Compound, Space group, System, expt., Theory, Remark, Result
o-HfO2, "Pca21, #29", defect pair of an aluminum atom occupying a hafnium lattice site and a zirconium atom occupying a hafnium lattice site, -, PBE0, the host may rearrange around Al_Hf(+1), binding energy (positive if they attract) (Al_Hf(+1) + Zr_Hf(0) → Al_Hf–Zr_Hf(+1)) 0.01 eV
SnSbP, "Cm, #8", -, -, r2SCAN+rVV10, -, plasma frequency 3.24 eV; rms Fermi velocity 7.48 ×10⁵ m/s; resistivity times mean free path 37.2 ×10⁻¹⁶ Ω m²; lowest plasma frequency 2.30 eV; highest plasma frequency 3.90 eV; resistivity times mean free path along best axis 26.1 ×10⁻¹⁶ Ω m²
double perovskite Sr2InTaO6, -, 300 K, -, DFT-r2SCAN, -, median free path (heat carriers) 26 nm; median speed (heat carriers) 2.8 km/s; median lifetime (heat carriers) 8.3 ps
Be2Si2AsP3, "C2, #5", conduction-band electrons, -, HSE06 + SOC, -, Seebeck coefficient at 900 K (doping 1e+18 per cm³) -600 μV/K; Seebeck coefficient at 900 K (doping 1e+19 per cm³) -404 μV/K; Seebeck coefficient at 900 K (doping 1e+20 per cm³) -225 μV/K; Seebeck coefficient at 900 K (doping 1e+21 per cm³) -99 μV/K
La2Rh3AgGe4, P-4m2, -, -, DFT-r2SCAN, -, mean Bader charge (La) 1.59 e; mean Bader charge (Rh) -0.85 e; mean Bader charge (Ag) -0.30 e; mean Bader charge (Ge) -0.08 e
La2Rh4Sn3Sb, "P-4m2, #115", -, -, DFT-r2SCAN, -, elastic constant (C11) 167 GPa; elastic constant (C12) 80.5 GPa; elastic constant (C13) 108 GPa; elastic constant (C33) 157 GPa; elastic constant (C44) 37.0 GPa; elastic constant (C66) 29.0 GPa
ScIr3Ge7, "R-3c, #167", -, -, DFT-r2SCAN, -, resistivity times mean free path along worst axis 259 ×10⁻¹⁶ Ω m²
Ca2Mg5Si8O22F2, C2/m, -, -, DFT-r2SCAN, -, vibrational free energy (50 K) 91 meV/atom; vibrational free energy (100 K) 90 meV/atom; vibrational free energy (200 K) 85 meV/atom; vibrational free energy (298 K) 74 meV/atom; vibrational free energy (600 K) 8 meV/atom; vibrational free energy (1000 K) -132 meV/atom
Sr2PoBr2, "P-3m1, #164", -, -, r2SCAN+rVV10, -, field gradient Vzz (Br) -1.68 ×10²¹ V/m²; field gradient's asymmetry (Br) 0.00; quadrupole coupling size (Br) 12.6 MHz; highest NQR line (Br) 6.28 MHz
RbCuZrS3, Cmcm, -, band gap 1.44 eV (diffuse reflectance), r2SCAN0, -, calculated band gap 2.41 eV
LiLa4PdO8, "Cmmm, #65", -, -, DFT-r2SCAN, -, electron effective mass 3.70 m_e
FeCo2NiN, "P4/mmm, #123", -, -, DFT-r2SCAN, -, mean Bader basin volume (Fe) 10.0 Å³; mean Bader basin volume (Co) 10.4 Å³; mean Bader basin volume (Ni) 12.9 Å³; mean Bader basin volume (N) 7.8 Å³